Simulation summary

DFT (LDA) gives SrZn2Sb2 (P-3m1) (at the lattice parameters of CaZn2Sb2) a calculated energy gap of 0.0 eV. Measurements on unstrained SrZn2Sb2 (P-3m1) find a band gap of 0.27 eV (polycrystal, thermal gap from the Seebeck maximum).
DFT-r2SCAN gives NaLiMn3S4 (Fmm2) a calculated density of 2.74 g/cm³ and a cohesive energy of the solid of 3.89 eV per atom.